Computed values

According to vdW-DF, Hf2NbTe6 in No. 12 has a density of electronic states g(E) within roughly 0.2 eV on either side of the Fermi level of 0.508 states/eV per atom.
According to r²SCAN, Ti4Rh7Si6 in Im-3m has a theoretical VBM–CBM gap of 0.00 eV.
At the r2SCAN with HSE06 band edges level, Si on the N site in pyrite-type GeN2 shows an unpaired electron count at charge +3 of 0.00, an unpaired electron count at charge +2 of 1, an unpaired electron count at charge +1 of 2, an unpaired electron count at charge 0 of 1 and an unpaired electron count at charge -1 of 0.00.
At the r2SCAN+rVV10 with HSE06 band edges level, P6322 BaAl2O4(0001) on P63/mmc MoSe2(0001), fit 2 shows a hole barrier from BaAl2O4 into MoSe2 of -1.14 eV and an electron barrier from MoSe2 into BaAl2O4 of 3.10 eV.
According to r2SCAN+rVV10, Rb2Sc2NpTe6 in C2/m has an electron effective mass m_e* along the a direction of 2.3 mₑ and a m_e* along b of 2.9 mₑ.
According to r²SCAN, Ca2Pd2P in No. 15 has an average QTAIM charge of Ca of 1.37 e, an average QTAIM charge of Pd of -0.87 e and an average QTAIM charge of P of -1.00 e.
At the r²SCAN level, HfZr3S6 in C2/m shows a bulk modulus B of 86 GPa.
At the HSE06 level, the (110) surface plane of Ag2SnSiTe4 in No. 42 (Te termination above Te and Ag2SnSi, from the bulk band edges) shows a valence band maximum below the vacuum level of 5.11 eV.
According to r2SCAN + spin-orbit coupling, electrons in BaZnBi2 in I4/mmm (remark: The undoped crystal's own electrons and holes change the coefficient by 10 μV/K or more up to 10²⁰ per cm³ at 300 K, up to 10²¹ at 600 K and up to 10²¹ at 900 K, and the second set's often at heavier doping and lower temperature too. Those values, of which some even have their sign reversed, hang on the overlap, and on giving electrons and holes the same relaxation time. r2SCAN can close a real gap. HSE06 gives these bands no gap) has a peak τ-scaled power factor σS²/τ at 300 K of 63 ×10¹⁰ W/(m K² s), a peak τ-scaled power factor σS²/τ at 600 K of 95 ×10¹⁰ W/(m K² s) and a peak τ-scaled power factor σS²/τ at 900 K of 85 ×10¹⁰ W/(m K² s).
According to r²SCAN, SrAu2InGa in No. 129 has a ρλ along the worst axis of 37.5 ×10⁻¹⁶ Ω m².
According to HSE06 + spin-orbit coupling, conduction-band electrons in melilite-type Ba2MgGe2O7 has a thermopower S with 1e+18 carriers/cm³ at 900 K of -524 μV/K, a thermopower S with 1e+19 carriers/cm³ at 900 K of -327 μV/K and a thermopower S with 1e+20 carriers/cm³ at 900 K of -148 μV/K.
At the r2SCAN shifted to the HSE06 gap + spin-orbit coupling level, FrBiS2 in No. 166 shows a theoretical absorption threshold measured from the band-gap energy of 0.49 eV, a threshold energy for direct absorption of 10 per micrometer of 2.26 eV, a linear absorption coefficient (direct transitions, 589 nm) of 5.0 per μm and a theoretical maximum power conversion efficiency of a 0.5 μm thick solar cell from direct absorption of 18.4 %.
At the HSE06 level, CsRbAg2Se2 in No. 99 (remark: doubtful: it includes the strain energy of another functional's geometry) shows a ΔE_f of -0.75 eV/atom.
At the HSE06 + spin-orbit coupling level, conduction-band electrons in CaAs2O6 in No. 162 shows a thermopower S with 1e+18 carriers/cm³ at 300 K of -396 μV/K, a thermopower S with 1e+19 carriers/cm³ at 300 K of -206 μV/K and a thermopower S with 1e+20 carriers/cm³ at 300 K of -66 μV/K.
At the r2SCAN+U level, CoSnO3 in R3c (at 300 K) shows a κ_lat (a axis) of 14 W/m·K, a b-direction phonon thermal conductivity k_ph of 14 W/m·K and a LTC along the c-axis of 15 W/m·K.
At the r²SCAN level, ScCoGe in No. 189 shows an Im ε_inter at ħω = 0.5 eV of 18, an Im ε_inter at ħω = 0.75 eV of 24, an Im ε_inter at ħω = 1 eV of 21, an Im ε_inter at ħω = 1.25 eV of 20, an Im ε_inter at ħω = 1.5 eV of 19 and an Im ε_inter at ħω = 2 eV of 18.
According to r²SCAN, CrRh2Pt in No. 119 has a magnetization M of 0.00 μ_B/atom.
At the PET-OMat-S (machine-learned potential) level, V2SiGe in No. 26 shows a polycrystalline shear modulus in the Voigt-Reuss-Hill approximation of 78.44 GPa, an E_Hill of 202.0 GPa, an isotropic Poisson ratio (VRH) of 0.287, a polycrystalline longitudinal sound velocity of 6.598 km s⁻¹, a transverse sound velocity v_t of the polycrystalline aggregate of 3.604 km s⁻¹ and an elastic-constant Debye temperature T_D of 497.3 K.
According to r2SCAN+U, AgPdCrO4 in Imma (at 600 K) has an intragrain lattice thermal conductivity along a for a grain size of 100 nm of 2.9 W/m·K, a κ_L along b in a single 100 nm grain of 3.2 W/m·K and a lattice thermal conductivity along the c axis within a single 100 nm grain of 2.4 W/m·K.
According to r2SCAN+rVV10, a Ni(100) contact to monolayer α-In2Se3 (octahedral In down) (remark: the sheet didn't stay whole) has an unrelaxed separation energy per unit area of 4.705 J m⁻², an interlayer distance of 1.573 Å, a work function Φ of the contact of 5.094 eV and a vacuum level change (sheet-covered minus bare surface) of -0.835 eV.
As measured, C8H6N6NiZn (C2/c) has a volume of 13.96 Å³/atom (291 K, diffraction). At the r2SCAN+rVV10 level, C8H6N6NiZn in No. 15 shows a V/N of 12.9 Å³/atom.
As measured, ScP (Fm-3m) has a cohesive energy of 1062 kJ/mol (heats of formation) and a formation enthalpy of -343 kJ/mol (298 K, Knudsen effusion at 1767-2209 K). At the the RPA on formation and cohesion (on r2SCAN's orbitals) level, rock-salt ScP in Fm-3m shows an atomisation energy per atom within the random phase approximation (RPA) of 5.26 eV/atom and a formation energy in the random phase approximation of -1.62 eV/atom.
In the lab, SnSe (Pnma) shows a formation enthalpy of -88.7 kJ/mol (298.15 K). According to revPBE+D3, alpha-SnSe has a ΔE_f of -0.47 eV/atom.
According to PBEsol, AuCu5Sn2 in No. 38 (remark: doubtful) has a density of electronic states g(E) within roughly 0.2 eV on either side of the Fermi level of 0.275 states/eV per atom.
Experimentally, BaLuCuFeO5 (P4mm) has a volume of 12.58 Å³/atom (diffraction). At the r2SCAN+U level, BaLuCuFeO5 in No. 99 shows a V/N of 12.7 Å³/atom.
According to rSCAN, NbW3RuC5 in No. 156 has a density of electronic states g(E) within roughly 0.2 eV on either side of the Fermi level of 0.246 states/eV per atom.
Measurements on Sb2Se3 (Pnma) find a cohesive energy of 2.82 eV per atom (heats of formation). Measurements on Sb2Se3 (orthorhombic, Pnma) find a density of 5.8 g/cm³ and a formation enthalpy of -127.6 kJ/mol (298 K). According to r2SCAN+rVV10, rhombohedral Sb2Se3 in R-3m has an energy above the hull (EAH) of 17 meV per atom, an atomization energy per atom of 3.01 eV/atom, a theoretical density of 5.87 g/cm3 and a ΔE_f with SOC of -0.263 eV/atom.
At the r²SCAN level, Rb2UOs3O12 in C2 shows a bulk/shear modulus ratio of 1.58, a v_l of 5.32 km s⁻¹, a transverse acoustic velocity of 3.12 km s⁻¹, a mean acoustic wave velocity of 3.46 km s⁻¹, a characteristic Debye temperature Θ of 414 K and a κ_ph,min of 1.0 W/m·K.
At the r2SCAN+rVV10 level, Ba2Cu2ThSe5 in C2/m shows an average QTAIM charge of Ba of 1.45 e, an average QTAIM charge of Cu of 0.32 e, an average QTAIM charge of Th of 2.17 e and an average QTAIM charge of Se of -1.14 e.
At the HSE06 level, HfAl2Si in No. 119 shows a density of electronic states g(E) within roughly 0.2 eV on either side of the Fermi level of 0.178 states/eV per atom and a mean carrier speed at the Fermi energy of 5.775 10⁵ m/s.
In the lab, K4ZnP2 (R-3m) shows a volume of 34.53 Å³/atom (diffraction). According to r2SCAN+rVV10, K4ZnP2 in No. 166 has a V/N of 33.5 Å³/atom.
At the r2SCAN+rVV10 level, amorphous La22.6Zr14.5O62.9 (remark: a learned potential made the glass) shows a harmonic specific heat at 100 K of 0.176 J/g·K, a harmonic specific heat at 150 K of 0.255 J/g·K, a harmonic specific heat at 200 K of 0.310 J/g·K, a harmonic specific heat at 250 K of 0.348 J/g·K, a harmonic specific heat at 300 K of 0.374 J/g·K and a harmonic specific heat at 400 K of 0.404 J/g·K.